Simulation summary

- tetragonal osmium dioxide (OsO2) (space group P4_2/mnm), at p = 10 GPa: LDA volume 10 Å³ per atom; vs measured: OsO2 (P42/mnm) at ambient pressure: volume = 10.75 Å³/atom (diffraction)